Computed values

Within r2SCAN+rVV10, ordered Ba3Sb0.5P1.5 (P2_1/m, monoclinic) is found to have a volume of 40 Å³/atom. Within DFT (r2SCAN), the iron cobalt arsenide FeCoAs4 (P2/m, monoclinic) is found to have a volume of 15 Å³/atom. Within DFT (r2SCAN), rutile niobium dioxide is found to have a volume of 12 Å³/atom. Experiment gives NbO2 (I41/a) a volume of 11.72 Å³/atom (diffraction). Within optPBE-vdW, Zn2PBr (I-42d) is found to have a volume of 25 Å³/atom. NaLaTe2 (R-3m) was studied in MS0, where its volume equals 35 Å³/atom. YAsTe (Pnma, orthorhombic) was studied in r2SCANh, where its volume equals 25 Å³/atom. Within optB88-vdW, the scandium lithium selenide ScLiSe2 (R3m, rhombohedral) is found to have a volume of 23 Å³/atom. Within r2SCAN+U, the manganese tin fluoride MnSnF4 (P-1, triclinic) is found to have a volume of 15 Å³/atom. the tantalum germanide Ta2Ge (I4/mcm, tetragonal) was studied in PET-MAD-S 1.6 (machine-learned potential), where its volume equals 17 Å³/atom. Within r2SCAN+rVV10, SmAlSF4 (P63/mmc) is found to have a volume of 16 Å³/atom. the Lu-Ir-Al compound LuIrAl (P-62m, hexagonal) was studied in PET-OMat-S (machine-learned potential), where its volume equals 18 Å³/atom. Within r2SCAN+U, Sr2NiWO6 (C2/m) is found to have a volume of 12 Å³/atom. Experimentally, Sr2NiWO6 (I4/m) has a volume of 12.22 Å³/atom (diffraction). the Sr-Ag-Cu compound Sr2AgCu (R3m, rhombohedral) was studied in DFT (PBEsol), where its volume equals 33 Å³/atom. ordered Mg0.5Cd0.5PbN2 (I-4, tetragonal) was studied in DFT-LDA, where its volume equals 15 Å³/atom. cesium manganese bromide (CsMnBr3) (P6_3/mmc, hexagonal) was studied in HSE06+D3, where its volume equals 32 Å³/atom. In the lab, it shows a volume of 32.76 Å³/atom (diffraction). the barium vanadium oxide BaVO3 (Pm-3m, cubic) was studied in DFT (r2SCAN), where its volume equals 12 Å³/atom.